crystal; space group; system; theory; remark; result; measured
Sr3Cr4O7; Cmmm, No. 65; -; r2SCAN+U; -; density 5.06 g/cm³; -
K10Pd5Cl24; P4mm; -; HSEsol; -; volume 27.6 Å³/atom; -
ZrSiC2; P3m1; -; PBEsol; doubtful; hole mass (harmonic mean over directions) 0.346 m_e; -
Fe2GaMoO6; R3; -; HSE06; -; magnetic moment 0.70 μB/atom; -
Li2CaGe2; I4/mmm, No. 139; wavelength: 633, thickness: 10; PBE; -; "least plasma energy over polarisations 3.01 eV; energy of the lowest plasmon 13.08 eV; plasmonic quality −ε1/ε2 at 633 nm 0.00; lightness L* 76; width of the hyperbolic range of photon energy 0.00 eV"; -
HfZrCO; P4/mmm, No. 123; -; PBEsol; -; "elastic constant C13 88.45 GPa; elastic constant C33 576.7 GPa; elastic constant C44 99.54 GPa; Drude plasma energy (mean over directions) 6.910 eV; Drude plasma energy (in the basal plane) 6.826 eV; Drude plasma energy (along c) 7.077 eV"; -
ZnNi3Mn5F18; P321; -; r2SCAN+U; -; volume 12.0 Å³/atom; -
KPbF3; R3c, No. 161; -; r2SCAN; -; "electronic permittivity 2.60; lowest optical vibration at Γ 73 cm⁻¹; highest vibration at Γ, with the longitudinal shift 382 cm⁻¹; mean frequency of the polar vibrations 154 cm⁻¹"; -
CdZrO3; R3c; -; r2SCAN; -; "density 6.43 g/cm³; energy above competing phases 36 meV/atom; cohesive energy 5.77 eV/atom"; -
Fe3Ti5O12; P1, No. 1; -; r2SCAN+U; the magnetic order is undecided; "largest atomic moment 3.42 μB; magnetisation 0.55 T; lead of parallel spins over the best other order 0.5 meV per magnetic atom"; -
Na2Ti5O8N2; Cm, No. 8; -; r2SCAN+rVV10; -; "shear modulus 32 GPa; Young's modulus 84 GPa"; -
Mg2Si; Fm-3m; -; r2SCAN+rVV10; -; "density 2.01 g/cm³; energy above competing phases -78 meV/atom; cohesive energy 3.02 eV/atom"; density = 1.94 g/cm³ (300 K)
ThFe3Ni2; P6/mmm, No. 191; -; r2SCAN; -; magnetic moment 1.35 μB/atom; -
TlYSe2; I4/mcm; -; LDA; -; computed smallest direct gap 1.406 eV; -
Pt2Al3; P-3m1, No. 164; -; PBEsol; -; "density 9.860 g/cm³; mean distance to the nearest neighbour 2.512 Å; lattice constant a 4.206 Å; lattice constant c 5.178 Å; mean distance from the Al site to its first shell of neighbours 2.748 Å"; "a = 4.207, c = 5.173 Å (Ni2Al3 type, powder XRD with LaB6 standard); Pt2Al3 (phase not stated): density = 9.862 g/cm³ (phase stable below 1794 K, X-ray)"
NbVO5; Cmcm, No. 63; -; HSE06; -; computed least direct gap 3.37 eV; -
W2CSi; P-6m2; -; PBEsol; -; elastic Debye temperature 514.8 K; -
dolomite-type MgSn(BO3)2; -; -; HSE06; -; computed least direct gap 5.93 eV; -
Be; P63/mmc; +1.5% biaxial strain in the (10-10) plane; PBE; -; "density of states within about 0.2 eV of the Fermi level 0.062 states/eV per atom; Drude plasma energy (mean over directions) 5.457 eV; resistivity times mean free path, ρλ (mean over directions) 20.60 10⁻¹⁶ Ω m²; energy relative to the unstrained cell 3.482 meV/atom; mean in-plane stress, positive in tension 4.720 GPa"; -
PdRhS2I2; C2/m, No. 12; -; HSE06; -; computed least direct gap 0.79 eV; -
Co2BeSi; Fm-3m, No. 225; double counting: fixed, kelvin: 600; PBEsol+DMFT at 600 K with a fixed double counting; -; magnetic ions' share of the states at the poorer edge of the gap by DMFT, taken as 0 if there is no gap or a wide band sets it 0.0 %; -
K2MgI4; I4/mmm, No. 139; -; optB88-vdW; -; "hole mass (harmonic mean over directions) 1.171 m_e; elastic constant C11 36.79 GPa; elastic constant C12 8.90 GPa; elastic constant C13 12.57 GPa; elastic constant C33 35.51 GPa"; -
LiEuF3; P63/m, No. 176; -; HSE06; -; magnetic moment 1.40 μB/atom; -
ordered Ba0.5Sr0.5AlSi; Pmm2, No. 25; -; isotropic Eliashberg theory in PBEsol; -; superconducting temperature by isotropic Eliashberg theory 5.2 K; -